{"formula": "GdPd3", "sg": "Pm-3m", "expt.": "saturation moment per atom = 1.75 μB (cubic AuCu3 type, 1.8 K, isothermal magnetisation)", "xc": "r2SCAN", "μ0M [T]": 0.00, "absolute DOS spin polarization at EF [%]": 0.0, "FM stabilisation energy against the most favourable competing order [meV per magnetic atom]": -1}